Computed values

## Y2Co3Al9 (Cmcm)
r²SCAN+DMFT at 600 K with a fixed double counting results
magnetic-ion share of the DMFT DOS at the gap edge where that share is smaller (0 if gapless or if a wide band sets the gap): 0.00 %

## Cs3 Np3 Se8 Sn1 (R3̄m)
r²SCAN+rVV10 results
N(EF) with SOC: 0.32 per eV per atom

## Ge2 Mn1 V1 Y1 (I4̄m2)
r2SCAN results
L* value: 75
a* value: -3
b* coordinate in CIELAB colour space: 5
chroma C*: 5

## ScNi4Pt (F-43m)
r2SCAN results
ε2^inter(0.5 eV): 75
ε2^inter(0.75 eV): 65
ε2^inter(1 eV): 65
ε2^inter(1.25 eV): 43
ε2^inter(1.5 eV): 38
ε2^inter(2 eV): 21

## Ca1 Mg2 Sb2 (P3̄m1)
r²SCAN + SOC results
remark: The undoped crystal's own electrons and holes change the coefficient by 10 μV/K or more up to 10¹⁸ per cm³ at 900 K, and the second set's often at heavier doping and lower temperature too. Those values hang on the gap, and on giving electrons and holes the same relaxation time. r2SCAN usually makes a gap too narrow. HSE06 gives these bands a gap of 1.14 eV
intrinsic Seebeck coefficient at 600 K with DOS scattering: 507 μV/K
intrinsic Seebeck coefficient at 900 K with DOS scattering: 276 μV/K

## AlB2 (P6/mmm), dilute Co solute
r2SCAN results
remark: it replaces Al
E_sol at the solubility limit: 1.47 eV
relaxation volume ΔV_rel: -2.5 Å³ per solute atom
magnetic moment of the solute atom: 1.7 μ_B

## Ba3 Ir2 Li1 O9 (P6₃/mmc)
r2SCAN results
Ir-projected spin moment magnitude from a calculation with spin-orbit coupling: 0.74 μ_B

## B4 Mn1 Nb1 (P6/mmm)
r2SCAN results
small-sphere absorption in water over the 400–700 nm range: 16 μm²/μm³
small-sphere absorption in water over the 700–1350 nm range: 5.9 μm²/μm³

## P6₃/mmc NiSb(101̄1)/Pn3̄m SiC₂N₄(110)
r²SCAN+rVV10 with HSE06 band edges results
remark: this method failed a lab check: a barrier's change between two metals on one substrate
Schottky barrier Φn: 3.36 eV
Schottky barrier Φp: 2.20 eV

## Mg1 Te4 Y2 (Fd3̄m), at 300 K
r²SCAN+rVV10 results
lattice heat conductivity: 3.4 W/(m K)
lattice thermal conductivity without isotope scattering: 3.5 W/(m K)
κph with boundary scattering for 100 nm grains: 1.8 W/(m K)
phononic thermal diffusivity: 3.0 mm²/s
volumetric heat capacity at constant volume: 1.15 MJ/(m³ K)
anharmonic linewidth/frequency (heat-capacity-weighted, %): 1.2

## Ge1 Rh1 Ta1 (Pnma), dilute P impurity
r2SCAN results
remark: it replaces Ge; with a chemical potential of -0.69 eV for the replaced atom
solution energy relative to the elemental solute: -1.69 eV

## Bi1 S3 Sb3 Te3 (Cm)
r²SCAN+rVV10 results
energy above the hull (EAH): 31 meV atom⁻¹
E_coh per atom: 3.00 eV atom⁻¹
theoretical density: 5.88 g/cm3
formation enthalpy with spin-orbit coupling: -0.198 eV atom⁻¹

## Re5 V3 (P4/mmm)
BLYP results
N(E) within ~0.2 eV of EF: 0.870 states/eV per atom

## skippenite (Bi₂TeSe₂), selenium-site vacancy (V_Se)
r²SCAN+rVV10 with HSE06 band edges results
ZPL for capture of a valence-band hole (initial charge state 0): 0.72 eV
E_rel (h⁺ capture at q = 0): 0.30 eV
mean phonon energy Eph for capture of a hole by the 0 charge state: 9 meV
lower limit of the Huang-Rhys parameter for hole capture at q = 0: 33.1
classical barrier for nonradiative hole capture in charge state 0: 0.14 eV
peak emission energy Eem for hole capture at charge 0 (if radiative): 0.41 eV

## Cu2 Mg1 S4 Sb1 (I4̄2m)
r2SCAN results
main component Vzz of the EFG tensor at S: 10.5 ×10²¹ V/m²
EFG asymmetry parameter η at the S site: 0.27
S quadrupolar coupling constant CQ (absolute value): 17.6 MHz
highest S NQR frequency: 8.88 MHz

## Al2 La1 Pd4 Zn1 (R3̄m)
r2SCAN results
free-carrier plasma frequency: 4.94 eV
rms electron group velocity at EF: 6.17 ×10⁵ m/s
ρλ: 13.5 ×10⁻¹⁶ Ω m²
ħω_p,min: 4.02 eV
ħω_p (max): 5.34 eV
ρλ product along the best axis: 11.7 ×10⁻¹⁶ Ω m²

## Ba₅Nb₂.₅Ta₁.₅O₁₅ (P3̄m1), random-alloy phase
r2SCAN results
heat of mixing: -0.3 meV atom⁻¹
enthalpic interaction parameter: -0.008 eV per shared site
theoretical density: 6.87 g/cm3
volume expansion relative to Vegard's rule: 0.0 %

## Cd2 Mg1 S2 Te1 (Imm2)
PET-OMat-S+D3(BJ) (machine-learned potential) results
minimum optical phonon frequency ω_min at the Γ point (imaginary modes negative): 44.31 cm-1

## L10 MnGa
PBEsol+DMFT at 600 K with a fixed double counting results
magnetic-ion share of the DMFT DOS at the gap edge where that share is smaller (0 if gapless or if a wide band sets the gap): 0.00 %
DMFT lasting moment m averaged over the Mn sites: 2.91 μ_B

## Mg3ZnO4 (Cm), (010) surface, ending in Mg3ZnO4 over Mg3ZnO4
r2SCAN results
occupied surface-state level above the bulk VBM: 0.12 eV
direction-averaged surface stress (tensile positive): -0.3 N/m

## Sc4SnSbN2 (P-6m2)
r2SCAN results
free-carrier plasma frequency: 4.22 eV
rms electron group velocity at EF: 4.62 ×10⁵ m/s
ρλ: 14.4 ×10⁻¹⁶ Ω m²
ħω_p,min: 2.13 eV
ħω_p (max): 4.95 eV
ρλ product along the best axis: 11.0 ×10⁻¹⁶ Ω m²

## Sc7S (Cmcm)
r2SCAN results
⟨V_Bader⟩(Sc): 20.0 Å³
⟨V_Bader⟩(S): 25.6 Å³

## Ca1 O4 W1 (P2/c), +0.8% biaxial strain in the (100) plane
r2SCAN results
volume per atom: 13 Å3/atom
experiment: unstrained Ca1 O4 W1 (I41/a): volume 13.02 Å³/atom (298 K, diffraction)

## Rh4Ir (R-3m)
PBEsol results
E_form: 0.0 eV atom⁻¹